First-principles data

Bi2Se2S in R3m, vanadium atom occupying a Bi lattice site, at (0, 0, 0.2), Wyckoff 3a
functional: r2SCAN+rVV10 with HSE06 band edges
PL band width W(300 K) for electron capture by the +1 state: 0.31 eV

NaGe30MoTe8Se24 in R3m, (01-12)-oriented surface
functional: r2SCAN+rVV10
remark: perhaps lowered by a distortion
surface energy: 0.4 J/m2

C9H7FO2S in P-1
functional: r2SCAN+rVV10
cell volume per atom: 10 A^3/atom
experimental value: volume 11.14 Å³/atom (293 K, diffraction)

Sc2Mn3Si4 in P21/c
functional: r²SCAN
elastic stiffness constant C44: 74.0 GPa
elastic stiffness constant C55: 79.0 GPa
elastic stiffness constant C66: 111 GPa
elastic stiffness constant C15: -7.6 GPa
elastic stiffness constant C25: -13.6 GPa
elastic stiffness constant C35: 3.0 GPa